r²SCAN+SOC run on tetragonal AsBa4BiO (I4mm, tetragonal) (remark: The undoped crystal's own electrons and holes change the coefficient by 10 μV/K or more up to 10¹⁸ per cm³ at 600 K and up to 10¹⁹ at 900 K, and the second set's often at heavier doping and lower temperature too. Those values hang on the gap, and on giving electrons and holes the same relaxation time. r2SCAN usually makes a gap too narrow. HSE06 gives these bands a gap of 0.70 eV) finished: undoped Seebeck coefficient (a, 600 K) = -20 μV/K, undoped Seebeck coefficient (a, 900 K) = -36 μV/K, undoped Seebeck coefficient (c, 300 K) = -246 μV/K, undoped Seebeck coefficient (c, 600 K) = -204 μV/K, undoped Seebeck coefficient (c, 900 K) = -169 μV/K
PBEsol run on hexagonal Fe2GeLa (P63/mmc, hexagonal) finished: density of states within about 0.2 eV of the Fermi level = 0.647 states/eV per atom, spin polarisation near the Fermi level = 7.12 %, largest spin moment on one atom = 1.391 μB, magnetocrystalline anisotropy (positive for an easy axis) = 0.096 meV/atom, magnetocrystalline anisotropy per volume (positive for an easy axis) = 0.838 MJ/m³, orbital moment of the most magnetic element = 0.023 μB
r²SCAN run on Ta6Nb3Zn (P21/m) finished: electrons per atom (filled shells, Ta 5d) = 4.0, band centre from the Fermi level (filled shells, Ta 5d) = -1.80 eV, electrons per atom (filled shells, Nb 4d) = 4.4, band centre from the Fermi level (filled shells, Nb 4d) = -1.82 eV, electrons per atom (filled shells, Zn 3d) = 9.9, band centre from the Fermi level (filled shells, Zn 3d) = -7.21 eV
r²SCAN run on hexagonal CoS6Ta3 (P6322, hexagonal) finished: quadrupole coupling size (S) = 5.43 MHz, highest NQR line (S) = 2.80 MHz
PBEsol run on RbAlBr3Cl3 (P1) finished: mean electronic relative permittivity = 2.834, long-wavelength refractive index (mean over directions) = 1.683
r²SCAN run on rhombohedral Cu9MgY2 (R-3m, rhombohedral) finished: interband ε2 (3 eV) = 9.6, interband ε2 (5 eV) = 6.1
r²SCAN+rVV10 run on film of TiAl3(001) (I4/mmm) on PtSb(10-10) (P63/mmc) finished: work of separation = 2.59 J/m², shortest distance across = 2.45 Å, contact potential = -0.36 eV
v2-sregTM run on (10-10)-oriented trigonal Pt7Rh2 surface (P-31m, trigonal), 16.5 Å slab finished: work function = 5.06 eV
r²SCAN+SOC run on monoclinic AgGaP2S6 (C2, monoclinic), CB electrons finished: highest power factor over relaxation time (300 K) = 5.6 ×10¹⁰ W/(m K² s), highest power factor over relaxation time (600 K) = 11 ×10¹⁰ W/(m K² s), highest power factor over relaxation time (900 K) = 16 ×10¹⁰ W/(m K² s)
r²SCAN+rVV10 run on triclinic F2NiS2 (P-1, triclinic) finished: elastic constant (C44) = 24.0 GPa, elastic constant (C55) = 25.3 GPa, elastic constant (C66) = 7.5 GPa, elastic constant (C14) = 0.4 GPa, elastic constant (C15) = 0.3 GPa, elastic constant (C16) = 0.3 GPa
r²SCAN run on tetragonal MgZr3 (P4/mmm, tetragonal) finished: resistivity times mean free path along worst axis = 18.2 ×10⁻¹⁶ Ω m²
r²SCAN+U run on tetragonal MoO6V2 (P42/mnm, tetragonal) finished: electrons per atom (filled shells, V 3d) = 2.9, band centre from the Fermi level (filled shells, V 3d) = -3.48 eV, electrons per atom (filled shells, Mo 4d) = 3.5, band centre from the Fermi level (filled shells, Mo 4d) = -4.76 eV, electrons per atom (filled shells, O 2p) = 4.9, band centre from the Fermi level (filled shells, O 2p) = -4.51 eV
GFN1-xTB (tight binding) run on rhombohedral Pd (R-3m, rhombohedral) finished: volume = 15.9 Å³/atom; vs expt.: Pd (Fm-3m): volume 14.75 Å³/atom (diffraction)
r²SCAN+rVV10 run on triclinic C30H40S2 (P-1, triclinic) finished: mean electron mass = 2.00 m_e
HSE06 run on cubic AlO6RhSr2 (Fm-3m, cubic) finished: calculated band gap = 0.78 eV
r²SCAN run on tetragonal GaReSi (P4/nmm, tetragonal), T/K = 300 finished: lattice thermal conductivity = 15 W/(m K), isotopically pure lattice thermal conductivity = 15 W/(m K), lattice thermal conductivity in 100 nm grains = 10 W/(m K), lattice thermal diffusivity = 5.6 mm²/s, isochoric heat capacity = 2.71 MJ/(m³ K), heat capacity weighted anharmonic linewidth percent of frequency = 0.65
HSEsol run on AlGdO3 perovskite finished: lattice constant a = 5.274 Å, lattice constant b = 7.383 Å, lattice constant c = 5.202 Å; vs expt.: a = 5.29, b = 7.44, c = 5.25 Å (powder XRD, on the paper's own axes)
r²SCAN with HSE06 band edges run on rutile HfO2, Al(Hf) center finished: zero phonon line (electron capture at charge 0) = 4.72 eV, relaxation energy (electron capture at charge 0) = 1.40 eV, mean phonon energy (electron capture at charge 0) = 51 meV, lower bound on the Huang Rhys factor (electron capture at charge 0) = 27.6, classical barrier to nonradiative capture (electron capture at charge 0) = 1.95 eV, emission peak if radiative (electron capture at charge 0) = 3.31 eV
PBEsol run on InGeBi (Cm), on the lattice of InGeSb finished: bulk modulus = 73 GPa
r²SCAN+rVV10 run on film of Al(110) (Fm-3m) on BaSnO3(110) (Pm-3m), fit 4 finished: shortest distance across = 1.81 Å, interface dipole = -0.111 eV
r²SCAN run on orthorhombic F3Rh (Pnma, orthorhombic) finished: r2SCAN gap without the coupling = 1.23 eV
r²SCAN+rVV10 run on tetragonal CoS (P4/nmm, tetragonal) finished: net moment = 0.00 μB/atom
r²SCAN with HSE06 band edges run on CaO6Si2Zn clinopyroxene, P(Si) center, growth conditions giving the lowest defect formation energy finished: formation energy with Fermi level at valence band top (charge +1) = -2.46 eV, formation energy with Fermi level at valence band top (charge -1) = 6.83 eV
r²SCAN+rVV10 run on Ag2OsCl4F2 (C2/m) finished: volume = 22.6 Å³/atom